Calculations on MgZnS2 [P-4m2, no. 115] (+1.5% isotropic strain within the (001) plane) with SevenNet-l3i5 (machine-learned potential) (remark: without LO-TO splitting) yield an ω_max(Γ) of 337 cm^-1.
Experimentally, unstrained MgGeO3 (Pbca) has a highest zone-centre phonon of 903 cm⁻¹ (powder, micro-Raman spectroscopy). With CAM-B3LYP, we obtain for MgGeO3 [Pbca, no. 61] (-2.25% isotropic strain within the (001) plane) (remark: without LO-TO splitting) an ω_max(Γ) of 953 cm^-1.
With PBEsol+D3(BJ), we obtain for AsTe2 [C2/m, no. 12] (remark: without LO-TO splitting) an ω_max(Γ) of 195 cm^-1.
With PBEsol, we obtain for Sc2S [P4/nmm, no. 129] (-0.75% isotropic strain within the (100) plane) (remark: without LO-TO splitting) an ω_max(Γ) of 371 cm^-1.